DFT results

In experiments on SrZn2N2 (P-3m1), the band gap is 1.6 eV (powder). When SrZn₂N₂ [P3̄m1] is calculated with LDA, the theoretical smallest valence-to-conduction band gap at the same k-point is 0.614 eV.